r2SCAN+rVV10 run on BrILa (Cmcm, no. 63) finished: atomic volume = 33.5 Å³ per atom
r²SCAN run on beta-YPS finished: atomic volume = 13.0 Å³ per atom [measured: volume = 12.92 Å³/atom (280 K, diffraction)]
r²SCAN run on Fe4Nb5Pd (C2/m, no. 12) finished: atomic volume = 15.2 Å³ per atom
EAM (force field) run on Al2Co3Cu2 (R3m, no. 160) finished: atomic volume = 12.7 Å³ per atom
r²SCAN run on Al2SiTe (I-42d) finished: atomic volume = 26.4 Å³ per atom
r²SCAN run on Ti4AlN3 (P63/mmc), +2% biaxial strain in the (10-10) plane finished: atomic volume = 11.6 Å³ per atom [measured: unstrained Ti4AlN3 (P63/mmc): volume = 11.33 Å³/atom (diffraction)]
WC run on NaZnSb (sodium zinc antimonide) (F-43m, no. 216) finished: atomic volume = 24.6 Å³ per atom [measured: NaZnSb (P4/nmm): volume = 24.61 Å³/atom (diffraction)]
r2SCAN+U run on F32Ni3Y8Zn (C2/m, no. 12) finished: atomic volume = 13.0 Å³ per atom